Simulation summary

Within HSE06, a neutral vacancy on the In sublattice in Co₃In₂O₈ in C2/m (26 atoms/cell) is found to have an electronic density of states near the Fermi level (within about 0.4 eV) of 0.002 states/eV per atom, a total spin magnetic moment of the cell of 5 μB and a highest spin moment of any atom of 0.864 μB.

Within r2SCAN, Y₂ZnGa₃ in Imm2 is found to have a free-carrier plasma energy without interband screening of 4.63 eV, a lowest principal unscreened plasma frequency of 4.46 eV, a lowest plasmon energy of 14.09 eV, an absorptance averaged over the solar spectrum in the opaque limit of 45 %, a daylight transmission at 10 nm thickness of 30 % and a hyperbolic spectral bandwidth Δ(ħω) of 0.00 eV.

PNO₂F₆ in C2/m (under 2 GPa) was studied in DD-PBE0, where its computed direct band gap equals 9.791 eV.

Er2MnIr3 in P63/mmc was studied in r2SCAN, where its modulus of elasticity in shear equals 64 GPa and its E equals 170 GPa.

CaMgF₄ in P4/nbm was studied in r2SCAN, where its convex hull distance ΔE_hull equals 55 meV per atom, its cohesion energy equals 5.20 eV atom⁻¹ and its density equals 3.17 g/cm³.

Within r2SCAN+U, MnGe(P2O7)2 in P1 (temperature: 300) is found to have a four-phonon scattering fraction for heat-carrying modes at 300 K from the Boltzmann transport equation with r2SCAN+U of 15.8 % and a MFP above which phonons contribute half of κ_L at 300 K from the Boltzmann transport equation with r²SCAN+U of 46.7 nm.

Within HSE06, interstitial K in alpha-quartz silica in P3₂21 is found to have a metastable trap level E_t − E_v (+/0) of 7.47 eV and a metastable trap depth E_c − E_t (+/0) of 0.31 eV.

Within the study of adsorption in HSE06 (starting from r2SCAN's structures), the (100) ordered Ba₀.₅Sr₀.₅O₂ surface in C2/m (slab: large) is found to have an adsorption energy E_ads of F at the HSE06 level of 0.761 eV.

Within PBEsol, Bi₃SbSi₂O₁₀ in P1 is found to have a density of 7.285 g/cm³, a mean NN distance of 1.882 Å, a lattice parameter a of 5.320 Å, a b of 5.446 Å, a c-axis lattice parameter of 8.054 Å and an average distance between Bi and its 6 nearest neighbours of 2.369 Å.

the (101̄0) YAuO₂ surface in P6₃/mmc (slab thickness = 12.2 Å) was studied in PBEsol, where its surface ionization potential equals 5.53 eV.

Within r2SCAN, Na₃Mn₄Te₆ in C2/m is found to have a density of 4.44 g/cm³, an energy above the convex hull of competing phases of 42 meV per atom, a cohesion energy of 3.04 eV atom⁻¹ and a DOS at E_F of 0.30 per eV per atom. As measured, it has a density of 3.952 g/cm³ (single crystal, X-ray density, single-crystal X-ray diffraction).

Within r2SCAN, a neutral Se vacancy in Sr2Mg2As2Se in R-3m (Se-rich) is found to have a formation energy E_f of 5.15 eV.

The (110) surface of RbGaTe2 in I-42d was studied in DD-RSH-CAM, as a correction to r2SCAN+rVV10, where its depth of the valence band maximum below the vacuum level from DD-RSH-CAM equals 5.16 eV and its E_vac − E_CBM (DD-RSH-CAM) equals 2.57 eV.

dibarium silicide in Pnma was studied in r2SCAN, where its computed band gap equals 0.16 eV.

MgNiIn in Fddd was studied in r2SCAN, where its hyperbolic spectral bandwidth Δ(ħω) equals 0.00 eV and its mean ε2 over 800–2500 nm (interband only, no Drude term) equals 49.

VMoTaO₆ in P4₂nm was studied in HSE06 (remark: not the ground state; doubtful), where its computed band gap equals 0.98 eV.

Within r2SCAN, the (310) surface of Bi2SiO5 in Cmc21 (ending in O over O) is found to have an O surface-atom displacement along the outward normal, referenced to the slab center of -0.44 Å.

Within PBEsol, YAuZnIn in F4̄3m is found to have a lowest q = 0 optical phonon frequency ν_opt (minus sign if imaginary) of 94.26 cm^-1, a λ of 0.413 and a mean free path of electrons at 300 K of 9.310 nm.

Within r2SCAN, lithium hexatitanate in C2/m (at 300 kelvin) is found to have a phonon thermal conductivity along the a axis of 3.3 W/(m K), a κ_ph ∥ b of 6.2 W/(m K) and a lattice thermal conductivity κ_l in the c direction of 5.2 W/(m K).

Hf₅Fe₄In in P4/mmm was studied in r2SCAN, where its net magnetization equals 0.00 Bohr magnetons per atom.

Mg₃Zn₂STe₄ in Cm (using the Cd₃Zn₂STe₄ cell parameters) was studied in r2SCAN (remark: without LO-TO splitting), where its highest phonon wavenumber at q = 0 (without LO–TO splitting) equals 305 cm^-1.

Within r2SCAN+rVV10 with HSE06 band edges, Pnnm RuAs₂(010) on an Imma MgB₇(001) substrate is found to have a valence-band edge of RuAs₂ above that of MgB₇ of 0.10 eV and a conduction-band edge of RuAs₂ above that of MgB₇ of -1.06 eV.

RbCd(CO₃)F in P6̄m2 was studied in HSE06, where its computed lowest direct bandgap equals 3.58 eV and its bandgap calculated with spin–orbit coupling (SOC) equals 3.58 eV. Measurements on it find an optical gap of 5.05 eV (powder, diffuse reflectance).

SrAuZn₂Ga in Imm2 was studied in PBEsol+D3(BJ), where its electronic density of states near the Fermi level (within about 0.2 eV) equals 0.474 states/eV per atom.